crystal & symmetry & method & bulk modulus K [GPa] & experiment \\
\hline
orthorhombic MnPd3Ge2 & Pnma & r²SCAN & 141 & - \\
tetragonal Ba5Sr4 & I4/mmm & GGA-PBEsol & 11 & - \\
CsCl-type TmZn & - & r²SCAN & 72 & bulk modulus 70.7 GPa (300 K) \\
orthorhombic TaNb6Al & Cmmm & r²SCAN & 171 & - \\
tetragonal CaRu2Zn2B & P4/mmm & GGA-PBEsol & 126 & - \\
Ce2O2Te & I4/mmm & r²SCAN & 71 & - \\
Hf4TaN4 & I4/m & r²SCAN & 263 & - \\
CuC4N2H4Cl2 & C2/m & r²SCAN+rVV10 & 28 & - \\